w-boron nitride [#186], pressure: 2.5 GPa | MACE-MPA-0 (machine-learned potential) | cell volume per atom: 6 Å³/atom [measured: BN (F-43m) at ambient pressure: volume = 5.91 Å³/atom (diffraction)]
rock-salt rubidium chloride [#225] | GGA-PBE | cell volume per atom: 38 Å³/atom [measured: volume = 35.60 Å³/atom (diffraction)]
CaMg2As2 [P-3m1], at 2 GPa | GGA-PBEsol | cell volume per atom: 22 Å³/atom [measured: CaMg2As2 (P-3m1) at ambient pressure: volume = 23.26 Å³/atom (diffraction)]
KCu3O2 [#15] | r²SCAN | cell volume per atom: 20 Å³/atom
GeSi2N4 [#122] | PET-OMat-S (machine-learned potential) | cell volume per atom: 10 Å³/atom
Fe2Cr3S6 [#157] | GGA-PBE | cell volume per atom: 17 Å³/atom
BeB2N2 [P3m1] | r²SCAN | cell volume per atom: 6 Å³/atom
CaCu2Ga2 [#139] | GGA-PBEsol | cell volume per atom: 17 Å³/atom
ordered Sc0.5In0.5N [#123], pressure: 6 GPa | GGA-PBEsol | cell volume per atom: 12 Å³/atom
layered hexagonal MgMoN2 | GGA-PBE | cell volume per atom: 10 Å³/atom [measured: volume = 9.68 Å³/atom (298 K, diffraction)]
anyuiite (AuPb2) | GGA-PBE | cell volume per atom: 27 Å³/atom [measured: volume = 25.13 Å³/atom (diffraction)]
ZnBe2Cl6 [Ccce] | r2SCAN+rVV10 | cell volume per atom: 21 Å³/atom
BeCoO2 [Pna21] | r2SCAN+U | cell volume per atom: 9 Å³/atom
ScHfN2 [#141] | GGA-PBEsol | cell volume per atom: 11 Å³/atom
ordered W0.25Mo0.75 [#123] | PET-OMAD-S (machine-learned potential) | cell volume per atom: 15 Å³/atom
U4NbN5 [#87] | r²SCAN | cell volume per atom: 14 Å³/atom
ZrNiAs [#62] | r²SCAN | cell volume per atom: 15 Å³/atom
4H-Ag [P63/mmc] | r²SCAN | cell volume per atom: 17 Å³/atom [measured: volume = 18.04 Å³/atom (diffraction)]
Mg3Rh3Pb [#166] | r²SCAN | cell volume per atom: 18 Å³/atom
arsenic tritelluride (As2Te3) [#1] | rev-vdW-DF2 | cell volume per atom: 29 Å³/atom [measured: As2Te3 (C2/m): volume = 28.25 Å³/atom (diffraction)]
CsZnNbTe4 [#82] | r²SCAN | cell volume per atom: 39 Å³/atom
Ba2ZnCl6 [#14] | r2SCAN+rVV10 | cell volume per atom: 27 Å³/atom
β-Li3TaO4 [C2/c] | r2SCAN+rVV10 | cell volume per atom: 9 Å³/atom [measured: volume = 9.43 Å³/atom (293 K, diffraction)]
epsilon-NiIn [#191] | r²SCAN | cell volume per atom: 17 Å³/atom